Within r²SCAN+rVV10, Ca5GeBr12 (space group C2/m, no. 12) (temperature: 300 K) is found to have a frequency below which heat is carried in 100 nm grains (50%) of 44 cm-1 and a frequency below which heat is carried in 100 nm grains (90%) of 89 cm-1.
Within DFT (r2SCAN), Cu3Pt2Ni2 (space group C2/m, no. 12) is found to have a field gradient Vzz (Ni) of -1.71 ×10²¹ V/m², a quadrupole coupling size (Ni) of 6.71 MHz and a highest NQR line (Ni) of 3.46 MHz.
Within AM05, ordered ZnW0.5Mo0.5N2 (space group P-6m2, no. 187) is found to have a calculated smallest direct gap of 1.511 eV.
ordered Mg0.5Hg0.5Te (space group P-4m2, no. 115) was studied in PET-OMAD-S (machine-learned potential), where its mean lattice thermal conductivity at 300 K equals 0.785 W/(m K), its lattice thermal conductivity across the c axis at 300 K equals 0.885 W/(m K), its lattice thermal conductivity along the c axis at 300 K equals 0.585 W/(m K) and its mean lattice thermal conductivity at 300 K with a single isotope of each element equals 0.790 W/(m K).
Within HSE06+D3, Na2O (space group Fm-3m) is found to have a volume of 12.9 Å³/atom. In experiments on it, the volume is 14.25 Å³/atom (diffraction).
Within DFT (r2SCAN), Ga4AuAg3La2 (space group P-4m2, no. 115) is found to have an electrons per atom (filled shells, La 5d) of 2.1, a band centre from the Fermi level (filled shells, La 5d) of -2.14 eV, an electrons per atom (filled shells, La 4f) of 0.1, a band centre from the Fermi level (filled shells, La 4f) of -1.66 eV, an electrons per atom (filled shells, Ag 4d) of 9.7 and a band centre from the Fermi level (filled shells, Ag 4d) of -5.35 eV.
Within DFT (r2SCAN), PaPdKS3 (space group Cmcm, no. 63) is found to have an energy above hull of 0.0 meV/atom, a cohesive energy of 4.95 eV/atom, a density of 5.51 g/cm³ and a formation energy with spin-orbit coupling of -1.588 eV/atom.
Within DFT (r2SCAN), Ga6Ag2Ca (space group Immm, no. 71) is found to have a states at the Fermi level of 0.37 per eV per atom.
Within DFT (r2SCAN), Rh5TiHf2 (space group Pbam, no. 55) is found to have a mean interband ε2 from 800 to 2500 nm of 42.
Cs2CuBr5 (space group I4mm) was studied in r²SCAN+rVV10, where its calculated band gap equals 0.41 eV.
In3Y2LaTe6 (space group C2/m, no. 12) was studied in r²SCAN+rVV10, where its distance to the next valence band equals 1.60 eV.
RuNb2O5 (space group P-1) was studied in DFT (r2SCAN), where its formation energy equals -2.46 eV/atom.
Holes in Li2O (space group P42/mnm) was studied in HSE06 with spin–orbit coupling, where its Seebeck coefficient at 300 K (doping 1e+18 per cm³) equals 605 μV/K, its Seebeck coefficient at 300 K (doping 1e+19 per cm³) equals 407 μV/K, its Seebeck coefficient at 300 K (doping 1e+20 per cm³) equals 217 μV/K and its Seebeck coefficient at 300 K (doping 1e+21 per cm³) equals 73 μV/K.
Within DFT (r2SCAN), PuCs4F7 (space group C2/m, no. 12) is found to have an electron effective mass of 23.00 m_e.
Within r²SCAN with spin–orbit coupling, n-type carriers in BiBaBS4 (space group C2/m, no. 12) is found to have a highest power factor over relaxation time (300 K) of 24 ×10¹⁰ W/(m K² s), a highest power factor over relaxation time (600 K) of 46 ×10¹⁰ W/(m K² s) and a highest power factor over relaxation time (900 K) of 57 ×10¹⁰ W/(m K² s).
N-type carriers in Ba2TeO5 (space group C2/c, no. 15) was studied in HSE06 with spin–orbit coupling, where its highest power factor over relaxation time (300 K) equals 2.9 ×10¹⁰ W/(m K² s), its highest power factor over relaxation time (600 K) equals 7.8 ×10¹⁰ W/(m K² s) and its highest power factor over relaxation time (900 K) equals 13 ×10¹⁰ W/(m K² s).
Mg3GeO (space group Pm-3m) was studied in SevenNet-0 (machine-learned potential), where its longitudinal speed of sound in a polycrystal equals 6.380 km/s, its transverse speed of sound in a polycrystal equals 3.866 km/s and its elastic Debye temperature equals 515.0 K.
Within PBEsol with spin–orbit coupling, Ir2Hf2La (space group I4/mmm, no. 139) is found to have an electron phonon coupling lambda of 0.50, a three lowest branches share of lambda of 46 %, a superconducting temperature of 0.70 K, a superconducting temperature anisotropic of 0.81 K, a superconducting temperature by McMillan's formula of 0.83 K and a superconducting temperature by Allen and Dynes formula of 0.84 K.
ZnCo2MnN (space group P4/mmm, no. 123) was studied in DFT (r2SCAN), where its field gradient Vzz (Mn) equals -8.17 ×10²¹ V/m², its field gradient's asymmetry (Mn) equals 0.00, its quadrupole coupling size (Mn) equals 65.2 MHz, its highest NQR line (Mn) equals 19.6 MHz, its field gradient Vzz (Co) equals 4.17 ×10²¹ V/m² and its field gradient's asymmetry (Co) equals 0.36.
Within r²SCAN+U, Cr3KO8 (space group C2/m, no. 12) is found to have a mean Bader charge (K) of 0.91 e, a mean Bader charge (Cr) of 2.14 e and a mean Bader charge (O) of -0.92 e.
Within r²SCAN+rVV10, Zr0.68Al0.16Si0.16O1.92 glass (remark: a learned potential made the glass) is found to have a density of 4.768 g/cm³, a Young's modulus of 140.823 GPa, a mean coordination of the cations of 5.902, a mean bond length of 2.043 Å and a formation energy of -3.478 eV/atom.
half-Heusler IrTaGe was studied in DFT (PBEsol), where its formation energy equals -0.59 eV/atom.
A neutral N vacancy (V_N) in C12H8CdN8S2 (space group P-1, no. 2) (2i, frac. coords. 0.19 0.25 0.61, μ_N at the N-rich limit) was studied in r²SCAN+rVV10, where its formation energy equals 2.33 eV.
TbNdTl2Se4 (space group P2/m, no. 10) was studied in r²SCAN+rVV10, where its band centre from the valence band top (filled shells, Se 4p) equals -2.60 eV.